DFT results

| crystal | space group | case | functional | remark | result | observed |
|---|---|---|---|---|---|---|
| Li$_{3}$Sc(BO$_{3}$)$_{2}$ | P2$_{1}$/c | - | DFT-r2SCAN | - | magnetic moment 0.00 μB/atom | - |
| Li$_{2}$PdP | R3m | - | phonons alone in r²SCAN, at 300 K | - | mean free path of electrons at 300 K in r2SCAN 5.9 nm | - |
| Na$_{2}$PoTe | Cmcm | - | r²SCAN+rVV10 | - | formation energy -0.74 eV/atom | - |
| AlSb | - | uniaxially strained by +1.5% along [111] | GLLB-SC | - | theoretical band gap 1.95 eV | unstrained AlSb (F-43m): band gap 1.6 eV |
| Cs$_{4}$IBr$_{3}$ | Im$\bar{3}$m | - | DFT-PBEsol | - | mean electronic relative permittivity 3.251; long-wavelength refractive index (mean over directions) 1.803; birefringence (extraordinary less ordinary index) 0.000 | - |
| 3R-CaSi$_{2}$ | - | uniaxially strained by -1.2% along [1$\bar{1}$00] | DFT-PBEsol | - | density of states within about 0.2 eV of the Fermi level 0.246 states/eV per atom; mean Fermi velocity 4.096 10⁵ m/s; Drude plasma energy (mean over directions) 2.470 eV; resistivity times mean free path, ρλ (mean over directions) 39.67 10⁻¹⁶ Ω m²; energy relative to the unstrained cell 1.080 meV/atom; uniaxial stress, positive in tension -1.374 GPa | - |
| Mn$_{2}$RuBr$_{7}$ | P2/c | - | r²SCAN+U+rVV10 | - | density 4.78 g/cm³; energy above competing phases 12 meV/atom | - |
| HfC$_{2}$ | P6/mmm | - | MACE-MPA-0 (machine-learned potential) | - | volume 9.2 Å³/atom | - |
| 2H-Ag | - | (0001) biaxial strain, ε = -0.5% | DFT-PBE | - | volume 17.8 Å³/atom | unstrained Ag (P63/mmc): volume 17.81 Å³/atom (diffraction) |
| InTe | P6$_{3}$/mmc | isolated sheet, 1-layer | r²SCAN+D3(BJ) | - | cleavage energy 0.23 J/m2 | - |
| Ta$_{2}$WO$_{8}$ | Pmma | - | r²SCANh | - | magnetic moment 0.00 μB/atom | - |
| Ba$_{3}$Ga$_{4}$Si$_{2}$ | P$\bar{6}$2m | - | DFT-r2SCAN | - | density 5.02 g/cm³; energy above competing phases -4 meV/atom; cohesive energy 3.56 eV/atom; states at Fermi level 0.46 per eV per atom | - |
| GdFeSi | P4/nmm | - | DFT-r2SCAN | - | largest atomic moment 7.27 μB; magnetisation 1.13 T; size of the spin polarisation at Fermi level 0.0 %; lead of parallel spins over the best other order -19 meV per magnetic atom | saturation moment per atom 2.37 μB (PbFCl type) |
| HfWMoC$_{2}$ | R3m | at the lattice parameters of TiWMoC$_{2}$ | DFT-r2SCAN | - | density of states within about 0.2 eV of the Fermi level 0.601 states/eV per atom; Drude plasma energy (mean over directions) 4.706 eV; Drude plasma energy (in the basal plane) 4.302 eV; Drude plasma energy (along c) 5.426 eV; resistivity times mean free path, ρλ (mean over directions) 9.235 10⁻¹⁶ Ω m²; resistivity times mean free path, ρλ (in the basal plane) 10.50 10⁻¹⁶ Ω m² | - |
| AlB2-type TiB$_{2}$ | P6/mmm | - | DFT-r2SCAN | without LO-TO splitting | highest zone-center phonon 892 cm-1 | - |
| wurtzite AlN | P63mc | -2.25% biaxial strain in the (0001) plane | AM05 | - | hole mass (harmonic mean over directions) 0.844 m_e; energy relative to the unstrained cell 15.66 meV/atom; mean in-plane stress, positive in tension -11.07 GPa | - |
| KSnAs | P6$_{3}$mc | - | DFT-PBEsol | without LO-TO splitting | highest zone-center phonon 216 cm-1 | - |
| Li$_{2}$FeVO$_{4}$ | C222$_{1}$ | - | DFT-r2SCAN | - | formation energy -2.22 eV/atom | - |
| NaLiTe | Pnma | - | r²SCAN+rVV10 | - | theoretical least direct gap 3.11 eV | - |
| CsCuPdF6 | Imma | - | DFT-r2SCAN | - | density 4.78 g/cm³; cohesive energy 3.56 eV/atom; states at Fermi level 0.19 per eV per atom | - |
| HfSiC$_{2}$ | P$\bar{4}$m2 | (001) biaxial strain, ε = -1% | DFT-PBEsol | - | volume 12.9 Å³/atom | - |
| SnGeSeS | P6$_{3}$mc | - | DFT-HSE06 | - | theoretical band gap 0.00 eV | - |
| SiO$_{2}$ | C222$_{1}$ | - | DFT-PBEsol | - | theoretical band gap 5.59 eV | SiO2 (phase not stated): band gap 9.0 eV (300 K) |
| PtSe$_{2}$ | - | Vac$_{Se}^{×}$ in a sheet, 36-atom cell, Se-rich growth conditions | PET-MAD-S 1.6 (machine-learned potential) | - | formation energy 2.46 eV | - |